DFT results

According to r²SCAN with HSE06 band edges, a Si-on-Zn antisite defect in chalcopyrite zinc silicon diphosphide (#122) has a number of unpaired electrons in the +2 charge state of 0.00, a number of unpaired electrons in the +1 charge state of 1 and a number of unpaired electrons in the 0 charge state of 0.00.
According to HSE06 hybrid DFT, In2WO6 (#58) has a calculated Eg of 3.9 eV.
According to r²SCAN with HSE06 band edges, an Y-on-Sr antisite defect in double perovskite strontium yttrium tantalate (remark: further charges may be stable) has a luminescence band width at 300 K for capture of a hole by the defect with charge 0 of 0.68 eV.
According to LAK, Ba4Au3Ge20 (Pm-3n) has a V/N of 25 Å³/atom. In the lab, it shows a volume of 23.32 Å³/atom (diffraction).
At the DFT (PBEsol) level, GaPd6Te (#123) shows a K0 of 175 GPa.
According to HSE06 hybrid DFT, a Sr vacancy defect in Sr3TeS2 (#71) (Wyckoff site 4i, x = 0, y = 0, z = 0.32) (remark: further charges may be stable) has a charge-state transition level (+2/0) referenced to the VBM of 0.48 eV, a charge-state transition level (+2/0) under the CBM of 2.17 eV, a charge-state transition level (0/−2) referenced to the VBM of 0.72 eV and a charge-state transition level (0/−2) under the CBM of 1.93 eV.
According to r2SCAN meta-GGA, In2TeO6 (indium tellurate) (#150) (remark: signs depend on the cell's orientation) has a second-harmonic generation coefficient d11 of -0.27 pm/V.
At the r²SCAN+U level, the (10-14) surface plane of CoTiO3 (cobalt titanium trioxide) (#148) (outermost layer O, subsurface 2 O) shows a calculated energy gap at the surface of 2.88 eV.
According to HSE06 hybrid DFT, F at the Te position in Ga2TeS2 (#109) has a charge-state transition level (+1/0) referenced to the VBM of 1.44 eV, a charge-state transition level (+1/0) under the CBM of 1.57 eV, a charge-state transition level (0/−1) referenced to the VBM of 1.59 eV and a charge-state transition level (0/−1) under the CBM of 1.43 eV.
At the r²SCAN+U level, Mo3(PO4)4 (#14) shows a depth of the opposite-spin VBM below the overall VBM of 1.65 eV and an energy separation between the spin-up and spin-down conduction band minima of 1.13 eV.
According to r2SCAN meta-GGA, BaNb2N4 (#9) has an average Bader charge of Ba of 1.56 e, an average Bader charge of Nb of 2.33 e and an average Bader charge of N of -1.55 e.
According to r2SCAN meta-GGA, MoNi4Pt3 (#139) has an absolute value of the spin moment μS at the Ni site (SOC included) of 0.30 Bohr magnetons.